First-principles data

Task: estimate the DFT (PBEsol) result for Ti (space group P6/mmm).
Answer: volume 16 Å³/atom
In the lab, Ti (P63/mmc) shows a volume of 17.64 Å³/atom (diffraction).

Q: What does HSE06+D3 give for CaMgSbBr (space group P-3m1)?
A: The volume is 29 Å³/atom.

Q: What does r2SCAN meta-GGA give for CsSnF5 (space group C2/m)?
A: The volume is 18 Å³/atom.

Task: estimate the DFT (PBE) result for PtNa2O2 (space group No. 71).
Answer: volume 14 Å³/atom
Experimentally, it has a volume of 13.71 Å³/atom (diffraction).